Calculated properties

Experimentally, unstrained BP (F-43m) has a Debye temperature of 985 K. Calculations on zincblende BP (-3% uniaxial strain along [111]) with DFT-PBEsol yield a longitudinal sound velocity v$_{l}$ (polycrystalline) of 11.54 km/s, a polycrystalline shear wave velocity of 7.406 km/s and a θ$_{D}$^el of 1081 K.
With PET-OMAD-S (machine-learned potential), we obtain for RbKH2 [P4/mmm] an isotropic shear modulus μ (Hill approximation) of 9.85 GPa, a VRH-averaged elastic modulus E of 24.02 GPa, a highest zone-center phonon frequency of the computed cell of 734.0 1/cm, an alloy formation enthalpy from the Fm$\bar{3}$m parent compounds KH and RbH of 8.058 meV/atom, a Poisson's ratio from the Hill-averaged bulk and shear moduli of 0.220 and a longitudinal sound velocity v$_{l}$ (polycrystalline) of 3.551 km/s.
As measured, unstrained SrCl2 (Fm-3m) has a thermal conductivity of 2.3 W/(m K) (300 K). With PET-MAD-S 1.6 (machine-learned potential), we obtain for cubic SrCl$_{2}$ (-0.5% biaxial strain in the (110) plane) an average κ$_{L}$ at 300 K of 2.730 W/m-K and a κ$_{l}$,avg (300 K, no isotope scattering) of 2.748 W/m-K.
With r2SCAN+rVV10, we obtain for BeGa2I4 [P21] a highest hole effective mass in any crystal direction of 2.37 m_0, a splitting between the top two valence bands at the VBM of 0.30 eV, a minimum interband spacing to the next-higher band over near-edge electron states of 0.18 eV, a minimum splitting between the top two valence bands near the VBM of 0.14 eV, a magnitude of the exchange splitting of the conduction band edge of 0.00 eV and a magnitude of the exchange splitting of the valence band edge of 0.00 eV.
Calculations on IrY₂Li₃I₄ [R-3m] with r2SCAN+rVV10 yield a calculated band-gap energy of 0.0 eV.
As measured, TiSi2 (Fddd) has a bulk modulus of 148.9 GPa (single crystal, Hill average of Nakamura's measured elastic constants). With DFT-r2SCAN, we obtain for C49 TiSi$_{2}$ a bulk modulus B of 135 GPa.
Calculations on cesium indium fluoride (CsInF$_{2}$) [C2/c, monoclinic] with DFT-HSE06 yield a calculated band-gap energy of 3.3 eV.
Calculations on a free-standing 2D crystal of niobium sulfide (NbS$_{2}$) [P6$_{3}$mc, hexagonal] (1 layer) with DFT (LDA) yield an E$_{vac}$ − E$_{F}$ of 5.5 eV.
Calculations on ordered Hf$_{0.5}$Ti$_{0.25}$Zr$_{0.25}$N [I$\bar{4}$m2, tetragonal] (on the lattice of Hf2TiNbN4) with DFT-PBEsol yield a bulk resistivity at room temperature of 15 uOhm cm.
Calculations on CsAuCl3 [I4/mcm] (no spin) with r2SCAN+rVV10 yield a D$_{calc}$ of 5.05 g/cc, a cohesive energy (E$_{coh}$) of 3.02 eV atom⁻¹ and a density of states at the Fermi level of 0.072 per eV per atom.
Calculations on a zb-BN layer (thickness d = 10 µm, doping N = 2 × 10¹⁵ cm⁻³) with Quantum ESPRESSO (PBE) yield a voltage at breakdown of 3450 V, a drift velocity of electrons at breakdown of 1.67 10⁷ cm/s and a minimum hole energy for impact ionisation of 6.37 eV.
Calculations on VO [P-6m2] with r2SCAN+U yield a maximum local moment m$_{max}$ of 2.15 Bohr magnetons, a magnetic polarization J of 0.00 T and a ferromagnetic stabilization energy relative to the lowest competing magnetic order of -402.1 meV per magnetic atom.
Calculations on ZrP [Fm-3m] with r2SCAN, for the best-conducting or the mean polarisation (remark: above a zero of ε1 at 1.99 eV that is too damped to count) yield a lowest plasmon energy (best-conducting or mean polarization) of 18.87 eV.
Calculations on ordered Ba$_{0.5}$Sr$_{0.5}$ZrO$_{3}$ [Amm2, orthorhombic] (+1.5% biaxial strain in the (100) plane) with SCAN yield a calculated band-gap energy of 3.9 eV.
With DFT-PBE, we obtain for delta-Al$_{3}$Ni$_{2}$ (at 2 GPa) a near-Fermi-level density of states (DOS, window half-width ≈ 0.2 eV) of 0.269 states/eV per atom.
With DFT (LDA), we obtain for rubidium lutetium telluride (RbLuTe$_{2}$) [R$\bar{3}$m, rhombohedral] an electron effective mass m* of 0.42 m_0.
With DFT-PBEsol, we obtain for ordered Mn$_{2}$Ga$_{0.5}$Al$_{0.5}$ [P4/mmm, tetragonal] a D$_{calc}$ of 7.79 g/cc and a density of states at the Fermi level of 1.03 per eV per atom.
With DFT (LDA), we obtain for a free-standing 2D crystal of GeSb$_{2}$SeTe$_{3}$ [R3m, rhombohedral] (2 layers) a cleavage energy E$_{cl}$ of 0.4 J/m^2.
With r2SCAN, of the electrons alone, at long wavelengths, we obtain for Mg$_{2}$P$_{2}$Se$_{6}$ [R$\bar{3}$, rhombohedral] a linear birefringence of 0.448 and an index of refraction (n) of 2.460.
With r2SCAN+rVV10, we obtain for Ti$_{2}$CTe$_{2}$ [P$\bar{3}$m1, trigonal] a heat of formation of -0.8 eV atom⁻¹.
Calculations on manganese arsenide (Mn$_{3}$As$_{2}$) [P2$_{1}$/m, monoclinic] with r2SCAN+rVV10, averaged at 300 K yield a ⟨m$_{h}$*⟩ of 0.68 m_0.
With at 0 K, r2SCAN+rVV10, we obtain for mercury gallium selenide (HgGa$_{2}$Se$_{4}$) [I$\bar{4}$2m, tetragonal] a largest linear electro-optic coefficient at constant strain of 7.84 pm/V, a maximum clamped electro-optic figure of merit n³r of 176.3 pm/V and a constant-strain n³r normalised by the permittivity along the field for the most favourable direction of 13.17 pm/V.
Calculations on strontium magnesium nitride (SrMg$_{2}$N$_{2}$) [P$\bar{3}$m1, trigonal] (on the lattice of CaMg2N2) with DFT-r2SCAN yield an average nearest-neighbour interatomic distance of 2.217 Å and an avg. NN distance at the Sr site (6 neighbors) of 2.645 Å.
With DFT-PBE, we obtain for AgMnF4 [P21/c] an average volume per atom of 15 Å^3/atom.